DFT results

CuYbPbSe3 [Cmcm] | r2SCAN | E_above_hull: 13 meV per atom | cohesive energy Ec: 3.79 eV per atom | Fermi-level density of states: 0.57 per eV per atom | unenhanced Sommerfeld coefficient γ: 8.04 mJ/(mol K²) | crystallographic density Dx: 7.80 g/cm3 | formation energy per atom including spin-orbit coupling: -1.040 eV per atom; vs experiment: CuYbPbSe3 (orthorhombic): density 8.034 g/cm³ (calculated from X-ray cell)
ZnTaZr2 [P4/mmm] | r2SCAN | E_above_hull: 103 meV per atom | cohesive energy Ec: 5.26 eV per atom | Fermi-level density of states: 1.01 per eV per atom | unenhanced Sommerfeld coefficient γ: 9.52 mJ/(mol K²) | crystallographic density Dx: 9.14 g/cm3 | formation energy per atom including spin-orbit coupling: -0.061 eV per atom
CdRhSr2N [P4/mmm], uniaxially strained by -2% along [001] | PBEsol+DMFT | electronic heat capacity coefficient: 4.460 mJ/(mol K²)
Ni2PtGe4 [R-3m] | PBEsol+DMFT | electronic heat capacity coefficient: 6.034 mJ/(mol K²)
AuNi3Si6 [R-3m] | r2SCAN | vibrational entropy at 50 K: 21 J/(mol K) | vibrational entropy at 100 K: 63 J/(mol K) | vibrational entropy at 200 K: 161 J/(mol K) | vibrational entropy at 298 K: 240 J/(mol K) | vibrational entropy at 600 K: 401 J/(mol K) | vibrational entropy at 1000 K: 525 J/(mol K)
LaAs3 [C2/m] | r2SCAN | E_above_hull: 92 meV per atom | cohesive energy Ec: 3.97 eV per atom | Fermi-level density of states: 0.31 per eV per atom | unenhanced Sommerfeld coefficient γ: 2.96 mJ/(mol K²) | crystallographic density Dx: 6.36 g/cm3
VSn3S7Te [P3m1] | PBEsol+DMFT | electronic heat capacity coefficient: 68.34 mJ/(mol K²)
AlGa4Zn3La2 [P-4m2] | r2SCAN | E_above_hull: 1 meV per atom | cohesive energy Ec: 3.30 eV per atom | Fermi-level density of states: 0.26 per eV per atom | unenhanced Sommerfeld coefficient γ: 6.2 mJ/(mol K²) | crystallographic density Dx: 6.59 g/cm3
Pd4Ti2HfSb4 [I-42m] | r2SCAN | Cv(50 K): 85 J/(mol K) | Cv(100 K): 183 J/(mol K) | Cv(200 K): 245 J/(mol K) | Cv(298 K): 261 J/(mol K) | Cv(600 K): 271 J/(mol K) | Cv(1000 K): 273 J/(mol K)
Sr2Ca3Sb3 [P63/mcm] | r2SCAN+rVV10 | E_above_hull: 27 meV per atom | cohesive energy Ec: 3.54 eV per atom | Fermi-level density of states: 0.12 per eV per atom | unenhanced Sommerfeld coefficient γ: 2.32 mJ/(mol K²) | crystallographic density Dx: 4.12 g/cm3 | formation energy per atom including spin-orbit coupling: -1.180 eV per atom
Ga2NiBa [R-3m] | PBEsol+DMFT | electronic heat capacity coefficient: 6.956 mJ/(mol K²)
pyrite PdSe2, at p = 8 GPa | PBEsol+DMFT | electronic heat capacity coefficient: 4.659 mJ/(mol K²)
Tl3Cu2CrF9 [C2/m] | r2SCAN+U | E_above_hull: 26 meV per atom | Fermi-level density of states: 0.08 per eV per atom | unenhanced Sommerfeld coefficient γ: 3.0 mJ/(mol K²) | crystallographic density Dx: 7.31 g/cm3 | formation energy per atom including spin-orbit coupling: -2.117 eV per atom
Fe3CuNa3O8 [R-3m] | r2SCAN+U | E_above_hull: 51 meV per atom | Fermi-level density of states: 0.15 per eV per atom | unenhanced Sommerfeld coefficient γ: 5.2 mJ/(mol K²) | crystallographic density Dx: 4.29 g/cm3
Mg2Co3Ga4 [Fmmm] | r2SCAN | E_above_hull: 67 meV per atom | cohesive energy Ec: 3.36 eV per atom | Fermi-level density of states: 0.34 per eV per atom | unenhanced Sommerfeld coefficient γ: 7.20 mJ/(mol K²) | crystallographic density Dx: 6.31 g/cm3
PtNi5 [P-6m2], +1.5% biaxial strain in the (0001) plane | PBEsol+DMFT | electronic heat capacity coefficient: 157.20 mJ/(mol K²)
Ga2SrBr6 [P42/m] | a learned potential, harmonic, at constant volume, without any electrons' part, on a structure that the potential relaxed and DFT didn't | harmonic phonon heat capacity at 298 K calculated with a machine-learned potential: 216.0 J/(mol K)
gamma-MoC | PBEsol+DMFT | electronic heat capacity coefficient: 1.028 mJ/(mol K²); vs experiment: MoC (phase not stated): Sommerfeld coefficient 4.4 mJ/(mol K²) (nearly stoichiometric, composition closest to 1:1)
Mg2Ni3Pt3 [Pmmm] | PBEsol+DMFT | electronic heat capacity coefficient: 53.504 mJ/(mol K²)
amorphous B2O3-GeO2-SiO2 (molar ratio 51.5:24.2:24.2) | r2SCAN+rVV10 (remark: a learned potential made the glass) | S_vib at T = 300 K: 1.76 k_B per atom | zero-point energy per atom: 117 meV per atom
AlTaGe [F222] | r2SCAN | E_above_hull: 49 meV per atom | cohesive energy Ec: 5.41 eV per atom | Fermi-level density of states: 0.30 per eV per atom | unenhanced Sommerfeld coefficient γ: 2.16 mJ/(mol K²) | crystallographic density Dx: 9.64 g/cm3 | formation energy per atom including spin-orbit coupling: -0.265 eV per atom
NiTi3 [P4/mmm] | PBEsol+DMFT | electronic heat capacity coefficient: 12.048 mJ/(mol K²)
NiCoFeMn [R3m], +3% biaxial strain parallel to (0001) | PBEsol+DMFT | electronic heat capacity coefficient: 49.92 mJ/(mol K²)
Bi2O2Se [I4/mmm], at p = 5 GPa | PBEsol | lowest optical-branch frequency at the BZ center (negative for an imaginary mode): 74.60 cm^-1 | isotropically averaged linear thermal expansion coefficient (TEC) at 300 K: 11.40 ppm/K | basal-plane linear expansion coefficient α⊥ at 300 K: 10.66 ppm/K | CTE ∥ c at 300 K: 12.88 ppm/K | heat-capacity-weighted average of the mode Grüneisen parameters at 300 K: 1.774 | molar heat capacity at constant pressure and 300 K: 112.80 J/(mol K); vs experiment: Bi2O2Se (I4/mmm) at ambient pressure: linear thermal expansion coefficient 28.2 10⁻⁶/K (along c, 298 to 398 K, X-ray diffraction)
VSi2 [Cmcm], on the lattice of TiSi2 | PBEsol+DMFT | electronic heat capacity coefficient: 6.441 mJ/(mol K²); vs experiment: unstrained VSi2 (P6222): Sommerfeld coefficient 6.06 mJ/(mol K²) (low-temperature specific heat)
NbTa2ScC4 [P2/m] | r2SCAN | E_above_hull: 1 meV per atom | cohesive energy Ec: 7.89 eV per atom | Fermi-level density of states: 0.27 per eV per atom | unenhanced Sommerfeld coefficient γ: 5.12 mJ/(mol K²) | crystallographic density Dx: 10 g/cm3 | formation energy per atom including spin-orbit coupling: -0.782 eV per atom
Ag3RhY4 [P4/mmm] | r2SCAN | E_above_hull: 9 meV per atom | cohesive energy Ec: 4.27 eV per atom | Fermi-level density of states: 0.65 per eV per atom | unenhanced Sommerfeld coefficient γ: 12.24 mJ/(mol K²) | crystallographic density Dx: 7.12 g/cm3
Co3Sn4 [R-3m], (0001) surface, 8.8 Å film | PBEsol+DMFT | electronic heat capacity coefficient: 19.397 mJ/(mol K²)
V2CAs2 [R-3m] | PBEsol+DMFT | electronic heat capacity coefficient: 9.485 mJ/(mol K²)
YCN2F [P21/m] | r2SCAN | vibrational entropy at 50 K: 4.0 J/(mol K) | vibrational entropy at 100 K: 19.0 J/(mol K) | vibrational entropy at 200 K: 56.5 J/(mol K) | vibrational entropy at 298 K: 88.5 J/(mol K) | vibrational entropy at 600 K: 157.0 J/(mol K) | vibrational entropy at 1000 K: 214.0 J/(mol K)
Ru2YCaSi2 [P4mm] | r2SCAN | E_above_hull: 23 meV per atom | cohesive energy Ec: 5.47 eV per atom | Fermi-level density of states: 0.53 per eV per atom | unenhanced Sommerfeld coefficient γ: 7.44 mJ/(mol K²) | crystallographic density Dx: 5.49 g/cm3
InNi4Ca2Ge3 [P-4m2] | r2SCAN | E_above_hull: 50 meV per atom | cohesive energy Ec: 4.15 eV per atom | Fermi-level density of states: 0.57 per eV per atom | unenhanced Sommerfeld coefficient γ: 13.4 mJ/(mol K²) | crystallographic density Dx: 6.35 g/cm3